r²SCAN gives MgZn3Te4 (magnesium zinc telluride) (I-42m) a total magnetic moment per atom of 0.00 μB/atom.
r²SCAN gives Mg2MnNbN4 (magnesium manganese niobium nitride) (P2/m) a total magnetic moment per atom of 0.46 μB/atom.
r²SCAN gives LiLuS2 (lithium lutetium sulfide) (R-3m) a total magnetic moment per atom of 0.00 μB/atom.
r²SCAN predicts that HgAs2O6 (P-31m) has a total magnetic moment per atom of 0.00 μB/atom.
r²SCAN gives CsCaLaNi6P6 (P4/nmm) a total magnetic moment per atom of 0.00 μB/atom.
r²SCAN gives MgInAlO4 (P4122) a total magnetic moment per atom of 0.00 μB/atom.
r²SCAN predicts that CaAg2CuF6 (calcium silver copper fluoride) (P2_1/c) has a total magnetic moment per atom of 0.10 μB/atom.
r²SCAN predicts that copper(II) metaarsenite (CuAs2O4) (P4_2/mbc) has a total magnetic moment per atom of 0.14 μB/atom. In the lab, CuAs2O4 (P42/mbc) shows a net moment of 0.15 μB/atom (at 1.85 K, by SQUID magnetometry, on randomly oriented crystals).
r²SCAN gives Ce3NiSi3 (Imm2) a total magnetic moment per atom of 0.51 μB/atom.
r²SCAN predicts that Sc4V2Sn3C3 (C2/c) has a total magnetic moment per atom of 0.09 μB/atom.
r²SCAN predicts that Hf5ZrFe6 intermetallic (Cmmm) has a total magnetic moment per atom of 0.00 μB/atom.
vdW-DF-cx predicts that Pt7Ni2 intermetallic (P-31m) (P = 2.5 GPa) has a total magnetic moment per atom of 0.36 μB/atom.
r²SCAN predicts that Fe6ZnInN2 (iron zinc indium nitride) (R-3m) has a total magnetic moment per atom of 0.03 μB/atom.
r2SCAN+rVV10 gives Tl3BiPu2Se6 (thallium bismuth plutonium selenide) (C2/m) a total magnetic moment per atom of 0.00 μB/atom.
r²SCAN gives Ni11Au6Si (P-3) (remark: the magnetic order is undecided) a total magnetic moment per atom of 0.37 μB/atom.
HSE06 predicts that Rh2Co3Ni intermetallic (C2/m) (-1% axial strain in the [001] direction) has a total magnetic moment per atom of 1.54 μB/atom.
PBEsol predicts that TlErTe2 (thallium erbium telluride) (R-3m) (remark: not the ground state) has a total magnetic moment per atom of 0.68 μB/atom.
r²SCAN predicts that La3Pd15Bi2 intermetallic (P6_3/mmc) has a total magnetic moment per atom of 0.00 μB/atom.
r2SCAN+U predicts that Tl3UI7 (thallium uranium iodide) (P1) has a total magnetic moment per atom of 0.18 μB/atom.
r2SCAN+U gives CaMnAmTiO6 (Pc) a total magnetic moment per atom of 0.20 μB/atom.
r2SCAN+rVV10 gives Pd2VSe3 (palladium vanadium selenide) (P2_1/m) a total magnetic moment per atom of 0.00 μB/atom.
r²SCAN gives UNi4P2 (uranium nickel phosphide) (P4_2/mnm) a total magnetic moment per atom of 0.00 μB/atom.
HSE06 predicts that LiY7Ni7TiF40 (P1) (remark: the magnetic order is undecided) has a total magnetic moment per atom of 0.04 μB/atom.
r²SCAN gives V2SnC MAX phase (remark: the magnetic order is undecided) a total magnetic moment per atom of 0.00 μB/atom.